SrSn2P2 [P-3m1], 119Sn Mössbauer spectrum
functional: r²SCAN+rVV10
isomer shift against CaSnO3 or SnO2 (Sn): 2.94 mm/s
quadrupole splitting (Sn): 0.83 mm/s
field gradient Vzz (Sn): -10.0 ×10²¹ V/m²
field gradient's asymmetry (Sn): 0.00

HfCoSi₃ [No. 65]
functional: PBEsol+DMFT at 600 K with a fixed double counting, paramagnetic
paramagnet's gap by DMFT: 0.0 eV
mass enhancement by DMFT: 1.10
electronic heat capacity coefficient γ by DMFT, per formula unit: 3.7 mJ/(mol K²)
largest instantaneous local moment along one axis by DMFT: 1.28 μB
paramagnet's largest lasting local moment along one axis by DMFT: 0.00 μB

Cu₂ZnCl₄ [No. 111], on the lattice of Cu2ZnBr4
functional: DFT (PBEsol)
remark: without LO-TO splitting
top optical phonon: 248 cm⁻¹

YPu₂F₈ [No. 12]
functional: r²SCAN+U
magnetisation: 0.69 T
spin polarisation at Fermi level: 100 %

Mn2Hf3Si4 [C2/m]
functional: DFT (r2SCAN)
volume: 15.1 Å³ per atom

V₂Pt [No. 69], on the lattice of V2Ni
functional: DFT (r2SCAN)
density of states within about 0.2 eV of the Fermi level: 0.853 states/eV per atom
mean Fermi velocity: 3.824 10⁵ m/s

Pd₆PtAg₂ [No. 12]
functional: DFT (r2SCAN)
magnetisation: 0.15 T
spin polarisation at Fermi level: -42 %

Pb₂CuPuS₅ [No. 36]
functional: DFT (r2SCAN)
electrons per atom (filled shells, Pu 5f): 5.1
band centre from the Fermi level (filled shells, Pu 5f): -1.49 eV
electrons per atom (filled shells, S 3p): 4.6
band centre from the Fermi level (filled shells, S 3p): -2.43 eV

Ba3CaP2Br2 [Cm]
functional: r²SCAN + spin-orbit coupling
r2SCAN gap with the coupling: 1.52 eV

Ag₂Ga₂STe₃ [No. 5]
functional: WC
lowest optical phonon at the zone centre (negative if imaginary): 24.36 cm⁻¹

tetragonal ferrous sulfide
functional: r²SCAN+rVV10
volume: 18.4 Å³ per atom
observed: volume = 16.98 Å³/atom (diffraction)

Ga₆PAs₂Sb₃ [No. 156], neutral Sb-on-P antisite, 48-atom cell, from the pure elements
functional: DFT (PBEsol)
defect formation energy: 0.33 eV

LuNi [No. 221]
functional: DFT (r2SCAN)
mean energy of a set of vacancies: 1.43 eV

GaAl₃SbAs₃ [No. 25], interstitial H
functional: the study of a defect (r²SCAN, against HSE06's band edges)
defect's formation energy in mid-gap, under the growth that favours it: 1.53 eV

ordered Hg₀.₂₅Zn₀.₇₅Te [No. 25]
functional: PET-OMAD-S (machine-learned potential)
energy of formation: -0.33 eV per atom

BaMg₂Ag₄Zn [No. 166], neutral vacant Ag site (4-fold site), 32-atom cell, from the pure elements
functional: hybrid DFT (HSE06)
remark: doubtful: it includes the strain energy of another functional's geometry
defect formation energy: 0.29 eV